1. rhombohedral Ti$_{3}$TaFe$_{8}$ (R3m): r2SCAN meta-GGA mean atomic volume 13.3 Å3/atom
2. Ca2IrO4 (P-62m): r2SCAN meta-GGA mean atomic volume 12.0 Å3/atom; vs expt.: volume 11.70 Å³/atom (diffraction)
3. tetragonal Y$_{2}$NbMnSi$_{2}$ (P$\bar{4}$m2): r2SCAN meta-GGA mean atomic volume 20.1 Å3/atom
4. tetragonal MoFeNiRh (I$\bar{4}$m2): r2SCAN meta-GGA mean atomic volume 12.9 Å3/atom
5. Y2.25La0.75Ru (Pnma), random alloy: r2SCAN meta-GGA (remark: The cell didn't keep the structure that is given, since the atoms of one kind of site moved 0.22 Å together, so its values are those of a distorted form) mean atomic volume 28.1 Å3/atom
6. ZnInAsTe (R3m): r2SCAN+rVV10 mean atomic volume 28.2 Å3/atom
7. SrYAgSe3 (P21/m): r2SCAN+rVV10 mean atomic volume 25.9 Å3/atom
8. Ga2Ge (C2/m): HSE06 hybrid DFT (remark: doubtful: the cells may differ in a second way, such as a distortion that only some of them made, so their differences needn't come from the stated change) mean atomic volume 18.7 Å3/atom
9. orthorhombic Y$_{2}$ZnAl (Immm): r2SCAN meta-GGA mean atomic volume 23.1 Å3/atom
10. rhombohedral PrBr$_{2}$ (R3m): r2SCAN+rVV10 mean atomic volume 32.3 Å3/atom
11. monoclinic LiAlSiGeO$_{6}$ (P2), +1% biaxial strain in the (010) plane: DFT (PBEsol) mean atomic volume 14.1 Å3/atom
12. monoclinic CaMgTaN$_{3}$ (P2$_{1}$/m): r2SCAN meta-GGA mean atomic volume 11.9 Å3/atom
13. monoclinic CuAsO$_{4}$ (C2/m): r2SCAN+rVV10 mean atomic volume 11.7 Å3/atom
14. YScIn2N4 (C2/m): r2SCAN meta-GGA mean atomic volume 12.8 Å3/atom
15. monoclinic YScF$_{6}$ (P2$_{1}$/m): r2SCAN meta-GGA mean atomic volume 11.5 Å3/atom
16. Ti6Ru5Ga (Immm): r2SCAN meta-GGA mean atomic volume 14.6 Å3/atom